First-principles data

* Ta2NbMo3 (P4/mmm), neutral molybdenum-on-tantalum antisite defect, periodic cell with 24 atoms: AM05 electronic DOS in a window of about ±0.4 eV centered on the Fermi energy 0.689 states/eV per atom
* orthorhombic TaVO5(010) with a fluorite-type PrH2(111) overlayer: r²SCAN+rVV10 (remark: this method failed a lab check: work of separation) work of separation 1.63 J/m²
* Cs2GeSe4 (C2/m), (1 1 0) facet, terminated by Cs over Se: r²SCAN+rVV10 vertical relaxation of surface cesium (negative towards the centre of the slab) -0.25 Å
* MoIr3 (P63/mmc), +0.75% biaxial strain in the (0001) plane: DFT-PBEsol average volume per atom 14.4 Å³ per atom [experiment: unstrained MoIr3 (P63/mmc): volume = 14.29 Å³/atom (diffraction)]
* Mn3Cr2Si3O12 garnet, at 300 kelvin: r²SCAN+U phonon frequency below which 50% of the heat is carried 66 cm⁻¹, phonon frequency below which 90% of the heat is carried 343 cm⁻¹
* Al2SnO(BO3)2 (R32): DFT (r2SCAN) B 103 GPa
* CaCr3O(PO4)3 (P2_1/m): r²SCAN+U Nv at 300 K 5.2e+20 cm^-3, energy separation to the next valence band of the same spin 0.80 eV, depth of the opposite-spin valence-band top below the VBM 0.57 eV
* Sc3SbTe2 (Immm): r²SCAN+rVV10 average on-site IFC (Sc) 77 N/m, average on-site IFC (Sb) 141 N/m, average on-site IFC (Te) 107 N/m
* SrB2O3F2 (P31m): SevenNet-0 (machine-learned potential) C44 32.23 GPa, isotropic Poisson ratio (VRH) 0.211, isotropic aggregate VP 5.920 km/s, transverse elastic wave velocity in the polycrystal 3.583 km/s, Debye characteristic temperature from elastic data 541.0 K
* La2MgSnO6 (R-3): an estimate of Ce³⁺'s light (PBEsol ΔSCF and a learned potential's force constants) estimated ΔE_Stokes(Ce³⁺) 0.24 eV, estimated FWHM of each of the two Ce³⁺ emission bands at 300 K 199 meV
* K4Nb6O17 (tetrapotassium hexaniobate) (Pna2_1): rev-vdW-DF2 formation energy per atom -2.73 eV atom⁻¹
* LaSb3Te6 (P21/m): r²SCAN+rVV10 minimum antimony–tellurium bond distance d_min 2.86 Å, minimum lanthanum–tellurium bond distance d_min 3.25 Å
* KBa2Ta2VO9 (P-3m1): DFT (r2SCAN) formation energy per atom -3.10 eV atom⁻¹
* C12H15NO4S (P-1): r²SCAN+rVV10 ΔE_hull 215 meV atom⁻¹, crystal binding energy relative to isolated atoms 4.72 eV atom⁻¹, crystal density 1.40 g cm⁻³
* TlMgGaI2Br4 (C2): DFT (r2SCAN) minimum optical phonon frequency ω_min at the Γ point (imaginary modes negative) 30.93 cm⁻¹, one-third of the trace of the high-frequency dielectric tensor 4.048, polarization-averaged long-wavelength refractive index 2.012
* Cs2NaVO4 (P2_1/m), electrons: r²SCAN + spin-orbit coupling S (900 K, doping 1e+18 cm⁻³) -798 uV/K, S (900 K, doping 1e+19 cm⁻³) -599 uV/K, S (900 K, doping 1e+20 cm⁻³) -401 uV/K, S (900 K, doping 1e+21 cm⁻³) -203 uV/K
* Ba4CoRe2O12 (R-3m): r²SCAN+U specific isochoric heat capacity cv at T = 298 K 0.323 J g⁻¹ K⁻¹
* Hf2Ga/O-terminated diamond(100) Schottky contact: r²SCAN with HSE06 band edges (remark: this method failed its lab check) Ec − EF at the interface 2.80 eV, EF − Ev at the interface 2.49 eV
* rhombohedral MgTiO3(0001) with a SiO2(101) [I-42d] overlayer: r²SCAN+rVV10 minimum atom–atom distance between film and substrate 1.94 Å
* HfZr3Cu2 (P4/mmm): DFT (r2SCAN) R at λ = 450 nm 48 %, R at λ = 550 nm 58 %, R at λ = 633 nm 59 %, R at λ = 650 nm 60 %
* Sr3Cu2RuO9 (P-3m1): r²SCAN+U zz component of the Cu electric-field-gradient tensor in its principal axis system -1.08 ×10²¹ V/m², asymmetry parameter η of the Cu EFG tensor 0.00, Cu quadrupolar coupling constant CQ (absolute value) 5.77 MHz, highest pure quadrupole resonance frequency of copper 2.88 MHz, zz component of the Ru electric-field-gradient tensor in its principal axis system 0.84 ×10²¹ V/m², asymmetry parameter η of the Ru EFG tensor 0.00
* Rb2KHoF6 (P2_1/c): DFT (r2SCAN) elastic stiffness constant C46 -2.1 GPa
* ScAlCO (P63mc): full matrix elements in PBEsol, on HSE06's bands hole mobility μh (full matrix elements) 57 cm²/(V s)
* ZrVMn4 (R3m): DFT (r2SCAN) V quadrupolar coupling constant CQ (absolute value) 0.569 MHz, highest pure quadrupole resonance frequency of vanadium 0.122 MHz